DFT results

Formula & Symmetry & Case & Method & Remark & Result & experimental value \\
\hline
rhombohedral WVNb2C3 & R3m & point defect Va_Nb^{0} (3-fold site), 28 atoms/cell & DFT (PBEsol) & - & density of states within about 0.4 eV of the Fermi level 0.501 states/eV per atom & - \\
orthorhombic SnCaSb & Cmcm & - & r2SCAN+rVV10 & - & permittivity at 633 nm (ε1) -12; permittivity at 633 nm (ε2) 21 & - \\
monoclinic Ta2Ca4O9 & P2_1/c & - & DFT (r2SCAN) & - & distance to the next valence band 0.00 eV & - \\
wolframite-type TaScO4 & - & point defect v_Ta, growth conditions most conducive to defect formation & r2SCAN with HSE06 band edges & further charges may be stable & formation energy with Fermi level at valence band top (charge 0) 7.61 eV; formation energy with Fermi level at valence band top (charge -1) 9.78 eV; formation energy with Fermi level at valence band top (charge -2) 12.19 eV; formation energy with Fermi level at valence band top (charge -3) 15.03 eV; formation energy with Fermi level at valence band top (charge -4) 17.43 eV; formation energy with Fermi level at valence band top (charge -5) 19.93 eV & - \\
Nb(O2)F5 & Imm2 & - & r2SCAN+rVV10 shifted to the HSE06 gap & - & refractive index at 589 nm (along a) 1.55; refractive index at 589 nm (along b) 1.55; refractive index at 589 nm (along c) 1.54 & - \\
monoclinic Cu2Ni3Co & P2/m & - & MACE-MPA-0 (machine-learned potential) & - & bulk modulus 174 GPa & - \\
amorphous Si50N35H15 at 2.273 g/cm³ & - & - & r2SCAN with HSE06's shift & a learned potential made the glass; this method failed a lab check: refractive index & refractive index at 633 nm 2.583 & - \\
trigonal PdCs2F6 & P-3m1 & under 10 GPa & DFT (r2SCAN) & without LO-TO splitting & top optical phonon 616 cm⁻¹ & - \\
orthorhombic Ga3LaSr & Cmcm & - & isotropic Eliashberg theory in r2SCAN & - & superconducting temperature by isotropic Eliashberg theory in r2SCAN, with any correction for spin-orbit coupling 1.0 K & - \\
monoclinic FeOF & P2_1 & - & r2SCAN+U & - & volume 11.1 Å³ per atom & - \\
triclinic C3H6N10O3 & P1 & under 8 GPa & rVV10 & doubtful & mean electron mass 4.58 electron masses & - \\
SrZnGa2Ge & Imm2 & - & DFT (r2SCAN) & - & unscreened plasma energy of free electrons 3.94 eV; least unscreened plasma energy over polarisations 2.92 eV; lowest plasmon 13.21 eV; sunlight absorbed by an opaque piece 42 %; daylight through a 10 nm film 15 %; width of hyperbolic range 0.14 eV & - \\
tetragonal FeZnGeO4 & P4_122 & - & r2SCAN+U & - & bulk over shear modulus 2.44; longitudinal sound speed 6.95 km/s; transverse sound speed 3.58 km/s; mean sound speed 4.00 km/s; Debye temperature 543 K; minimum lattice thermal conductivity 1.6 W/(m K) & - \\
monoclinic RuZnLaSrO6 & Pc & - & DFT (r2SCAN) & - & electron density of states mass 12 m_e; effective density of conduction states at 300 K 1.1e+21 per cm³; distance to the next conduction band of its spin 0.00 eV; hole mass 12 m_e; hole density of states mass 15 m_e; effective density of valence states at 300 K 1.4e+21 per cm³ & - \\
CsRb3Os2O8 & P-3m1 & - & r2SCAN shifted to the HSE06 gap & - & calculated onset above band gap 0.03 eV; onset of direct absorption at 10 per μm 2.69 eV; direct absorption at 589 nm 0.00 per μm; efficiency of an ideal solar cell 0.5 μm thick by direct absorption 8.4 % & - \\
triclinic C20H26CoF8N4O10 & P-1 & - & r2SCAN+rVV10 & - & Curie Weiss temperature -0.49 K & - \\
CmTa2O7 & C2/m & - & DFT (r2SCAN) & - & states at the Fermi level per eV per atom of its element (Cm 6d) 0.019; states at the Fermi level per eV per atom of its element (Cm 5f) 0.52; states at the Fermi level per eV per atom of its element (Ta 5d) 0.019; states at the Fermi level per eV per atom of its element (O 2p) 0.18 & - \\
orthorhombic Mn4V3Ge & Pmmm & - & DFT (r2SCAN) & - & energy of formation -0.25 eV per atom & - \\
trigonal Bi2Pb2Se5 & P-3m1 & (0001) surface & r2SCAN+rVV10 & - & surface ionization energy 6.08 eV & - \\
trigonal ZnGeTeO6 & P312 & - & DFT (r2SCAN) & - & largest shear thickness coupling k2 0.0 %; largest clamped film e31f 0.07 C/m²; largest harvesting figure 0.05 GPa & - \\
hexagonal BaTe & P6_3/mmc & point defect Sb_Te & r2SCAN+rVV10 with HSE06 band edges & - & zero phonon line (electron capture at charge 0) 1.16 eV; relaxation energy (electron capture at charge 0) 0.27 eV; mean phonon energy (electron capture at charge 0) 13 meV; lower bound on the Huang Rhys factor (electron capture at charge 0) 21.1; classical barrier to nonradiative capture (electron capture at charge 0) 0.71 eV; emission peak if radiative (electron capture at charge 0) 0.89 eV & - \\
orthorhombic AuCaSrN & Cmcm & - & DFT (r2SCAN) & - & elastic constant (C11) 104 GPa; elastic constant (C12) 31.2 GPa; elastic constant (C13) 36.1 GPa; elastic constant (C22) 80.0 GPa; elastic constant (C23) 44.7 GPa; elastic constant (C33) 114 GPa & - \\
monoclinic CdSiO3 & C2/c & - & DFT (r2SCAN) & - & volume 12.2 Å³ per atom & CdSiO3 (P21/c): volume 12.62 Å³/atom (293 K, diffraction) \\
triclinic Hf2ON2 & P1 & - & DFT (r2SCAN) & - & gap slope with pressure -6.4 meV/GPa; calculated gap slope with log volume 1.43 eV; calculated least direct gap slope with log volume 0.99 eV; hydrostatic bulk modulus 225 GPa & - \\
rhombohedral Rh3PtLi3O8 & R-3m & - & r2SCAN shifted to the HSE06 gap & - & onset of direct absorption at 1 per μm 3.31 eV; calculated onset above band gap 0.02 eV; onset of direct absorption at 10 per μm 3.61 eV; direct absorption at 589 nm 0.00 per μm; efficiency of an ideal solar cell 0.5 μm thick by direct absorption 2.1 % & - \\
Si5C & I-4m2 & +0.75% biaxial strain in the (001) plane & MEAM (force field) & - & volume 16.9 Å³ per atom & - \\
tetragonal AgMg4Sc3 & P4/mmm & - & DFT (r2SCAN) & - & states at the Fermi level per eV per atom of its element (Sc 3d) 1.28; states at the Fermi level per eV per atom of its element (Ag 4d) 0.027 & - \\
triclinic C22H32F12N8P2Pd & P-1 & - & r2SCAN+rVV10 & - & field gradient Vzz (P) 0.21 ×10²¹ V/m²; field gradient's asymmetry (P) 0.91 & - \\
hexagonal Al3ZnNiPtZr3 & P-6 & - & WC & - & density of states within about 0.2 eV of the Fermi level 0.436 states/eV per atom & - \\
tetragonal ZrBaO3 & I4/mcm & O(1s) photoemission peak, reference: IrO2, in space group 136 & DFT (r2SCAN) & - & binding energy from the valence band top 527.57 eV; binding energy shift -2.43 eV; initial state part of the shift -3.87 eV; screening part of the shift 1.44 eV & - \\
stannite SnHgCu2Te4 & - & - & r2SCAN+rVV10 & - & mean phonon frequency 111 cm-1; Debye temperature of the mean phonon frequency 214 K; widest phonon gap 0 cm-1; zero point energy 20.7 meV/atom; isochoric specific heat at 298 K 0.203 J/(g K) & - \\
monoclinic HgAg4Ge2S7 & Cc & point defect Li_Hg, growth conditions most conducive to defect formation & r2SCAN with HSE06 band edges & - & formation energy with Fermi level in mid gap -0.03 eV & - \\